Computed values

formula & space group & system & functional & remark & result & experiment \\
\hline
Sr7SiN6 & #60 & - & DFT-r2SCAN & - & distance to the next valence band 0.00 eV & - \\
SrLaInO4 & #26 & - & DFT-r2SCAN & - & density 6.35 g/cm³; energy above competing phases 53 meV/atom; cohesive energy 5.59 eV/atom & - \\
ordered AgTe0.5Se0.5S & #9 & - & DFT-HSE06 & - & theoretical band gap 1.9 eV & - \\
SrHfO3 & #63 & hole carriers & HSE06 + SOC & - & highest power factor over relaxation time (300 K) 19 ×10¹⁰ W/(m K² s); highest power factor over relaxation time (600 K) 44 ×10¹⁰ W/(m K² s); highest power factor over relaxation time (900 K) 54 ×10¹⁰ W/(m K² s) & - \\
infinite-layer CaCuO2 & - & - & DFT-HSE06 & or more, without spin-orbit coupling & hole mass in HSE06, in the heaviest direction 50 mₑ & - \\
Fe3Co2Be & P4/mmm & - & DFT-r2SCAN & - & shear modulus 85 GPa; Young's modulus 219 GPa & - \\
cubic NiO & - & r2SCAN+U relaxed structure & r2SCAN0 & - & theoretical least direct gap 6.46 eV & NiO (R-3m): band gap 4.0 eV (powder, O K-edge x-ray emission and absorption) \\
RbPuCl5 & #15 & - & r2SCAN+rVV10 & - & energy above hull 56 meV/atom; cohesive energy 3.77 eV/atom; density 3.97 g/cm³; formation energy with spin-orbit coupling -2.204 eV/atom & - \\
Cu3Mn2F12·12H2O(101) surface & #2 & 4 H termination above 2 F, from the bulk band edges & r2SCAN+U & - & surface ionization energy 5.8 eV & - \\
ordered Bi2Te0.5S2.5 & #11 & - & r2SCAN+rVV10 & - & volume 27 Å³ per atom & - \\
MoBe22 & Fd-3m & - & DFT-r2SCAN & - & mean Bader charge (Mo) -3.43 e & - \\
Cu2HgSiSTe2Se & Cm & - & DFT-PBEsol & - & energy of formation -0.2 eV per atom & - \\
Zr2MgN & Cmcm & - & DFT-r2SCAN & - & bulk modulus 107 GPa & - \\
CaPt3Ga2 & P6/mmm & - & DFT-r2SCAN & - & states at the Fermi level per eV per atom of its element (Ca 3d) 0.11; states at the Fermi level per eV per atom of its element (Pt 5d) 0.13; states at the Fermi level per eV per atom of its element (Ga 4s) 0.034; states at the Fermi level per eV per atom of its element (Ga 4p) 0.21 & - \\
K2NiP2 & #63 & 300 K & DFT-r2SCAN & - & lattice thermal conductivity (a) 1.4 W/(m K); lattice thermal conductivity (b) 1.1 W/(m K); lattice thermal conductivity (c) 2.2 W/(m K) & - \\
non-crystalline Ta2O5-doped TeO2 (15.6 mol% Ta2O5) & - & - & r2SCAN+rVV10 & a learned potential made the glass; this method failed its lab check; its conductivities tend to be low & Allen-Feldman thermal conductivity (100 K) 0.306 W/(m K); Allen-Feldman thermal conductivity (150 K) 0.399 W/(m K); Allen-Feldman thermal conductivity (200 K) 0.465 W/(m K); Allen-Feldman thermal conductivity (250 K) 0.514 W/(m K); Allen-Feldman thermal conductivity (400 K) 0.595 W/(m K); Allen-Feldman thermal conductivity (500 K) 0.621 W/(m K) & - \\